DFT results

ordered Mg0.25Cd0.75O [Pmmm, No. 47], missing magnesium atom (VMg), in the growth that favours it most by r2SCAN with HSE06 band edges (remark: further charges may be stable) → charge-state +2 formation energy (EF at the VB maximum) 2.85 eV, charge-state 0 formation energy (EF at the VB maximum) 3.09 eV, charge-state -2 formation energy (EF at the VB maximum) 3.18 eV
V5W3O20 [P-1, No. 2] by r2SCAN+U shifted to the HSE06 gap → refractive index n at 10° from [010] (λ = 589 nm) 2.38, refractive index for 589 nm light polarised at an angle of 26° to the a-axis 2.70, principal index of refraction at λ = 589 nm with vibration direction 45° from c 3.12
TiPoO4 [Cmc2_1, No. 36] by HSEsol → enthalpy of formation -2.11 eV/atom
olivine-type Mg2SiS4 [Pnma], at 600 K by r2SCAN → lattice contribution to the thermal conductivity 2.5 W/m-K, monoisotopic lattice thermal conductivity 2.5 W/m-K, phonon thermal conductivity for a grain size of 100 nm 2.1 W/m-K, phonon thermal diffusivity 1.2 mm²/s, CV/V 1.99 MJ/(m³ K), anharmonic phonon linewidth as a percentage of phonon frequency (weighted by heat capacity) 3.5
wurtzite GaN [P6_3mc, No. 186], tungsten interstitial (W_i) by r2SCAN with HSE06 band edges (remark: further charges may be stable) → number of unpaired electrons per defect of charge +5 1, number of unpaired electrons per defect of charge +4 0.00, number of unpaired electrons per defect of charge +3 1, number of unpaired electrons per defect of charge +1 1, number of unpaired electrons per defect of charge 0 0.00
Ba6IrIn [C2/m, No. 12] by r2SCAN+rVV10 → enthalpy of formation -0.20 eV/atom
C8H10P2 [P2_1/c, No. 14], at 4 GPa by rVV10 → effective mass of electrons 1.66 m_0
Co2MnGe [Fm-3m] by r2SCAN+DMFT at 600 K with a fixed double counting, paramagnetic → paramagnetic DMFT band gap 0.0 eV, largest single-axis instantaneous local moment from dynamical mean-field theory 3.55 μ_B, largest dynamically screened local magnetic moment along a single axis in the paramagnetic phase (DMFT) 3.35 μ_B; vs measured: band gap 0 eV (L21 Heusler, metallic, no gap)
MnMoS4 [P-6m2, No. 187] by r2SCAN+rVV10 → bulk modulus K 48 GPa
NaY2US6 [R3, No. 146] by r2SCAN+rVV10 → calculated Eg^dir 1.40 eV, calculated Eg (with SOC) 1.18 eV
Zr2Pd3 [I4/mmm] by r2SCAN → principal component of the electric field gradient at the zirconium site 1.56 ×10²¹ V/m², ηQ(Zr) 0.00, Zr quadrupolar coupling magnitude 6.66 MHz, frequency of the uppermost Zr NQR line 2.00 MHz
Sr3Ga2 [C2/m] by r2SCAN+rVV10 → enthalpy of formation -0.37 eV/atom
CsBiCdBr6 [P312, No. 149] by r2SCAN+rVV10 shifted to the HSE06 gap → absorption threshold for vertical transitions at α = 1 μm⁻¹ 4.42 eV, calculated optical absorption onset relative to Eg 0.02 eV, absorption threshold for vertical transitions at α = 10 μm⁻¹ 4.52 eV, linear absorption coefficient (direct transitions, 589 nm) 0.00 per μm, ideal PCE at 0.5 μm absorber thickness (direct transitions only) 0.0 %
(110) Sc8PdCu2 surface [C2/m, No. 12], 13.4 Å film by r2SCAN → average nearest-neighbor distance 2.625 Å, z_max − z_min of the slab's atomic positions 12.86 Å, shortest interatomic distance 2.540 Å
Hf3CO2 [I4/mmm, No. 139] by rSCAN → mean density of states in a window of roughly ±0.2 eV centred on EF 0.334 states/eV per atom
MnVF4 [P2_1/c, No. 14] by r2SCAN+U → average frequency weighted by the Mn partial VDOS 202 1/cm, average frequency weighted by the V partial VDOS 259 1/cm, average frequency weighted by the F partial VDOS 281 1/cm